Computed values

crystal & space group & system & theory & remark & result & lab value \\
\hline
Sr$_{2}$AgCuF$_{8}$ & P$\bar{1}$ & - & r2SCAN & - & magnetic moment 0.0 μB/atom & - \\
KBN$_{2}$H$_{6}$ & P2$_{1}$ & - & r2SCAN+rVV10 & - & field gradient Vzz (K) 1.31 ×10²¹ V/m²; field gradient's asymmetry (K) 0.92; quadrupole coupling size (K) 1.92 MHz; highest NQR line (K) 1.08 MHz; field gradient Vzz (B) 0.36 ×10²¹ V/m²; field gradient's asymmetry (B) 0.59 & - \\
Rb2PdF4 & P4/mmm & - & r2SCAN & - & mean phonon frequency (Rb) 82 cm-1; mean phonon frequency (Pd) 182 cm-1; mean phonon frequency (F) 270 cm-1 & - \\
ReAlGe & I4mm & - & r2SCAN & - & electron density of states mass 0.99 m_e; effective density of conduction states at 300 K 2.5e+19 per cm³; distance to the next conduction band 1.38 eV; hole mass 0.36 m_e; hole density of states mass 1.1 m_e; effective density of valence states at 300 K 2.8e+19 per cm³ & - \\
PbSnS$_{2}$ & Amm2 & ε$_{biax}$ = +1% in the (001) plane & MS0 & - & calculated band gap 0.8 eV & unstrained PbSnS2 (Pnma): optical gap 1.05 eV \\
CuAu-ordered copper aluminium disulphide & - & holes & HSE06 with spin–orbit coupling & - & highest power factor over relaxation time (300 K) 10 ×10¹⁰ W/(m K² s); highest power factor over relaxation time (600 K) 39 ×10¹⁰ W/(m K² s); highest power factor over relaxation time (900 K) 67 ×10¹⁰ W/(m K² s) & - \\
CaSc2ZrO6 & R-3 & - & r2SCAN & - & hole mass (harmonic mean over directions) 2.897 m_e; shear modulus (Hill average) 75.96 GPa; Young's modulus (Hill average) 193.4 GPa; elastic constant C11 268.8 GPa; elastic constant C12 105.1 GPa & - \\
CaFeInO4 & Cmcm & - & r2SCAN+U & - & field gradient Vzz (In) 13.0 ×10²¹ V/m²; field gradient's asymmetry (In) 0.61; quadrupole coupling size (In) 243 MHz; highest NQR line (In) 39.3 MHz & - \\
ordered Mg$_{0.5}$Zn$_{0.5}$Se & R3m & neutral Mg-site vacancy, Mg-rich regime & r2SCAN+rVV10 & - & formation energy 5.3 eV & - \\
Ti$_{5}$Rh$_{4}$Cu & P4/mmm & - & r2SCAN & - & field gradient Vzz (Cu) 2.93 ×10²¹ V/m²; field gradient's asymmetry (Cu) 0.00; quadrupole coupling size (Cu) 15.6 MHz; highest NQR line (Cu) 7.80 MHz & - \\
Na$_{3}$NiSiO$_{4}$(CO$_{3}$) & P2$_{1}$/m & - & r2SCAN+U & - & field gradient Vzz (C) 2.92 ×10²¹ V/m²; field gradient's asymmetry (C) 0.26 & - \\
Cs$_{2}$Tl$_{3}$OsO$_{6}$ & C2/m & - & HSE06 & - & sizes of the largest moments within atomic spheres (Os) 0.41 μB & - \\
C4H18Cl6Hg3N2O2S2 & P-1 & - & r2SCAN+rVV10 & - & electrons per atom (filled shells, N 2p) 3.8; band centre from the valence band top (filled shells, N 2p) -7.31 eV; electrons per atom (filled shells, H 1s) 0.5; band centre from the valence band top (filled shells, H 1s) -5.97 eV; electrons per atom (filled shells, Hg 5d) 9.9; band centre from the valence band top (filled shells, Hg 5d) -5.41 eV & - \\
KAsF6 & R-3 & (14-50) surface, ending in F over F, F and KAs & r2SCAN & - & calculated gap at face 6.31 eV & - \\
ScHf$_{2}$Zr$_{4}$ & R$\bar{3}$m & - & r2SCAN & - & elastic constant (C11) 156 GPa; elastic constant (C12) 57.8 GPa; elastic constant (C13) 58.1 GPa; elastic constant (C33) 160 GPa; elastic constant (C44) 36.4 GPa; elastic constant (C14) 1.7 GPa & - \\
B2 iron monosilicide & - & - & HSE06 & - & density of states within about 0.4 eV of the Fermi level 0.061 states/eV per atom & - \\
Ge2Sb2Se5 & P-3m1 & - & derived from HSE06, and from the study of doping limits (r2SCAN+rVV10, against HSE06's band edges) & - & span between the two doping limits -0.10 eV & - \\
brownmillerite Sr$_{2}$In$_{2}$O$_{5}$ & - & +0.8% uniaxial deformation along [100] & r2SCAN & - & lattice constant a 15.99 Å; lattice constant b 6.048 Å; lattice constant c 5.824 Å; density 5.719 g/cm³; mean distance to the nearest neighbour 2.165 Å; shortest distance from O to its first shell of neighbours 2.030 Å & Sr2In2O5 (Ima2): a = 15.84, b = 6.049, c = 5.81 Å (diffraction, on the paper's own axes) \\
Ba2Ag3Au & Fmmm & - & r2SCAN & - & states at the Fermi level per eV per atom of its element (Ba 5d) 0.46; states at the Fermi level per eV per atom of its element (Ag 4d) 0.021; states at the Fermi level per eV per atom of its element (Au 5d) 0.032 & - \\
scandium monotelluride (ScTe) & P6$_{3}$/mmc & (11$\bar{2}$0) slab, t$_{film}$ = 6.1 Å & HSE06 & doubtful: it includes the strain energy of another functional's geometry & surface energy 0.7 J/m2 & - \\
Y2TaN3O & Immm & - & r2SCAN & - & calculated smallest direct gap 0.581 eV & - \\
BaSr$_{2}$CdTe$_{4}$ & P2/m & - & r2SCAN & doubtful & electron effective mass 0.16 m_e & - \\
YAgMgF$_{6}$ & P4$_{2}$nm & Y antisite on the Mg site & r2SCAN with HSE06 band edges & - & zero phonon line (hole capture at charge -1) 3.16 eV; relaxation energy (hole capture at charge -1) 1.38 eV; mean phonon energy (hole capture at charge -1) 35 meV; lower bound on the Huang Rhys factor (hole capture at charge -1) 39.3; classical barrier to nonradiative capture (hole capture at charge -1) 0.57 eV; emission peak if radiative (hole capture at charge -1) 1.78 eV & - \\
La$_{7}$PdCl$_{12}$ & P$\bar{1}$ & - & r2SCAN+rVV10 & - & electron mass (at 8° from [111]) 1.3 m_e; electron mass (at 19° from [1−10]) 3.8 m_e; electron mass (at 23° from [11−1]) 8.0 m_e & - \\
MgLa$_{2}$TiO$_{6}$ & R$\bar{3}$ & - & HSE06+BSE & doubtful & binding energy of the lowest direct exciton 0.706 eV; energy of the lowest bright exciton 4.380 eV; refractive index at 589 nm with excitons 2.280 & - \\
monazite-type anhydrous calcium sulfate & - & - & a photodiode's simulation (drift-diffusion, with HSE06's gap and AMSET on r2SCAN's bands) & - & bandwidth-efficiency product 0.00 GHz; quantum efficiency at 193 nm 0.00 % & - \\
MgTe2O5 & Pbcn & interstitial Te & r2SCAN with HSE06 band edges & further charges may be stable & zero phonon line (hole capture at charge -2) 1.77 eV; relaxation energy (hole capture at charge -2) 1.04 eV; emission peak if radiative (hole capture at charge -2) 0.73 eV; emission width at 300 K (hole capture at charge -2) 0.58 eV & - \\
Y$_{2}$MgTe$_{4}$ & C2/m & - & r2SCAN+rVV10 & - & electron density of states mass 1.3 m_e; effective density of conduction states at 300 K 3.6e+19 per cm³; distance to the next conduction band 0.08 eV; hole mass 0.57 m_e; hole density of states mass 0.82 m_e; effective density of valence states at 300 K 1.9e+19 per cm³ & - \\
La2IrCl & R-3m & - & r2SCAN+rVV10 & - & electrons per atom (filled shells, Cl 3p) 5.4; band centre from the Fermi level (filled shells, Cl 3p) -6.33 eV & - \\
AlAsSe$_{3}$ & C2/m & - & r2SCAN+rVV10 & - & nearest neighbours (As–Se) 2.42 Å; nearest neighbours (Al–Se) 2.43 Å & - \\
Bi$_{2}$GeO$_{5}$ & Cmc2$_{1}$ & - & r2SCAN & - & percent change of axes for 1 percent of volume (a) 0.21; percent change of axes for 1 percent of volume (b) 0.35; percent change of axes for 1 percent of volume (c) 0.44 & - \\
Zn8Se7S & F-43m & - & derived from HSE06, and from the study of doping limits (r2SCAN, against HSE06's band edges) & - & span between the two doping limits 3.05 eV & - \\